{"compound": "PbS₃", "space_group": "P2₁/m, monoclinic", "method": "r²SCAN+rVV10", "hole density of states mass [m_e]": 0.46, "effective density of valence states at 300 K [per cm³]": 7.7e+18, "distance to the next valence band [eV]": 0.83}
{"compound": "Ag₅SF₂", "space_group": "Cm, monoclinic", "method": "r2SCAN", "elastic constant (C11) [GPa]": 119, "elastic constant (C12) [GPa]": 65.3, "elastic constant (C13) [GPa]": 71.0, "elastic constant (C22) [GPa]": 72.9, "elastic constant (C23) [GPa]": 67.0, "elastic constant (C33) [GPa]": 96.3}
{"compound": "I-42d CdSnP₂ (100)/I-42d ZnSnP₂ (100) interface, fit 2", "method": "r²SCAN+rVV10 with HSE06 band edges", "remark": "not checked against measurements", "valence offset (film less substrate) [eV]": -0.04, "conduction offset (film less substrate) [eV]": -0.56}
{"compound": "ScMgPdGa", "space_group": "F-43m", "method": "r2SCAN", "states at the Fermi level per eV per atom of its element (Sc 3d)": 0.93, "states at the Fermi level per eV per atom of its element (Pd 4d)": 0.28, "states at the Fermi level per eV per atom of its element (Ga 4s)": 0.031, "states at the Fermi level per eV per atom of its element (Ga 4p)": 0.49}
{"compound": "Cu₂PbO₂", "space_group": "I4₁/amd, tetragonal", "method": "r2SCAN", "volume [Å³/atom]": 15.0, "lab value": "Cu2PbO2 (C2/c): volume 15.08 Å³/atom (diffraction)"}
{"compound": "Y2Cu3AuGa4", "space_group": "P-4m2", "method": "r2SCAN", "absorption of a small sphere in water (400 to 700 nm) [μm²/μm³]": 24, "absorption of a small sphere in water (700 to 1350 nm) [μm²/μm³]": 4.7}
{"compound": "I-42d AgAlTe₂ (110)/F-43m CdSe (110) interface", "method": "r²SCAN+rVV10", "work of separation [J/m²]": 0.87, "shortest distance across [Å]": 2.42, "interface dipole [eV]": 0.00}
{"compound": "BaSeS₂", "space_group": "P-42₁m, tetragonal", "system": "conduction electrons", "method": "r²SCAN + SOC", "Seebeck coefficient at 600 K (doping 1e+18 per cm³) [μV/K]": -577, "Seebeck coefficient at 600 K (doping 1e+19 per cm³) [μV/K]": -381, "Seebeck coefficient at 600 K (doping 1e+20 per cm³) [μV/K]": -204, "Seebeck coefficient at 600 K (doping 1e+21 per cm³) [μV/K]": -104}
{"compound": "Ba₃Sb₂O", "space_group": "Cmcm, orthorhombic", "method": "r²SCAN+rVV10", "energy above hull [meV/atom]": 60, "cohesive energy [eV/atom]": 4.25, "density [g/cm³]": 5.51, "formation energy with spin-orbit coupling [eV/atom]": -1.729}
{"compound": "InTi₂C", "space_group": "P6₃/mmc, hexagonal", "method": "r2SCAN", "electron phonon coupling lambda": 0.13, "three lowest branches share of lambda [%]": 8, "superconducting temperature [K]": 0.00, "superconducting temperature anisotropic [K]": 0.00, "Sommerfeld coefficient with phonon enhancement [mJ/(K² mol of formula units)]": 3.0, "states of both spins at Fermi level [per eV per atom]": 0.28, "lab value": "superconducting temperature 3.1 K"}
{"compound": "RhMgGe₂", "space_group": "Cmcm, orthorhombic", "method": "r2SCAN", "resistivity times mean free path along worst axis [×10⁻¹⁶ Ω m²]": 22.1}
{"compound": "P6₃/mmc Mo₂GaC (10-12)/R-3m BaNiF₆ (11-20) interface", "method": "r²SCAN+rVV10", "remark": "this method failed a lab check: work of separation", "work of separation [J/m²]": 2.48}
{"compound": "PtMn₂Te₆", "space_group": "P-31m, trigonal", "method": "r²SCAN+rVV10", "electrons per atom (filled shells, Mn 3d)": 5.5, "band centre from the Fermi level (filled shells, Mn 3d) [eV]": -3.42, "electrons per atom (filled shells, Pt 5d)": 8.9, "band centre from the Fermi level (filled shells, Pt 5d) [eV]": -4.15, "electrons per atom (filled shells, Te 5s)": 1.9, "band centre from the Fermi level (filled shells, Te 5s) [eV]": -11.55}
{"compound": "HfSn2PtS8", "space_group": "P3m1", "method": "TM", "hole mass (harmonic mean over directions) [m_e]": 2.062, "median energy of the optical transitions [eV]": 4.441}
{"compound": "Ba3Rh(CN)3", "space_group": "P63/m", "system": "(10-10) surface, ending in N over Ba", "method": "r2SCAN", "outer atoms move out from slab middle (N) [Å]": -0.10}
{"compound": "Al₃Zn₂", "space_group": "C2/m, monoclinic", "method": "r2SCAN", "volume [Å³/atom]": 15.7}
{"compound": "Y₂OS₂", "space_group": "P2₁/c, monoclinic", "system": "Oᵢ defect, under the most favorable growth conditions for the defect", "method": "r²SCAN with HSE06 band edges", "formation energy with Fermi level in mid gap [eV]": 1.81}
{"compound": "SnS monolayer supported on Nb (110)", "method": "r²SCAN+rVV10", "remark": "the sheet didn't stay whole", "unrelaxed work of separation [J/m²]": 4.87, "work function of the contact [eV]": 4.70, "change of vacuum level on adding the sheet [eV]": -0.176}
{"compound": "SnRh₂Y₂", "space_group": "C2/c, monoclinic", "method": "r2SCAN", "colour CIELAB (L*)": 76, "colour CIELAB (a*)": 0.00, "colour CIELAB (b*)": 2, "colour CIELAB (C*)": 2}
{"compound": "Ge₆Se₅Te", "space_group": "C2/m, monoclinic", "method": "r2SCAN", "lattice constant a [Å]": 17.64, "lattice constant b [Å]": 3.983, "lattice constant c [Å]": 8.287, "density [g/cm³]": 5.604, "mean distance to the nearest neighbour [Å]": 2.680, "β of the conventional cell [°]": 102.8}
{"compound": "MoTaS₃Se", "space_group": "P-3m1, trigonal", "method": "optB88-vdW", "density of states within about 0.4 eV of the Fermi level [states/eV per atom]": 0.333}
{"compound": "HgSrO₂", "space_group": "R-3m, rhombohedral", "method": "HSE06", "complexity factor of the electrons in HSE06": 5.8, "electron mass in HSE06, in the lightest direction [mₑ]": 0.62, "electron mass in HSE06, in the heaviest direction [mₑ]": 1.64, "least vertical distance from the electrons' band to the next, near its edge, in HSE06 [eV]": 2.24, "assured complexity factor of the electrons in HSE06": 1.2, "assured density-of-states mass of the electrons in HSE06 [mₑ]": 0.74}
{"compound": "ReSTe", "space_group": "P-1", "method": "TASK", "hole mass (harmonic mean over directions) [m_e]": 0.709}
{"compound": "SnTi₂O₆", "space_group": "Pbcn, orthorhombic", "method": "r²SCAN+U+rVV10", "bulk modulus [GPa]": 225}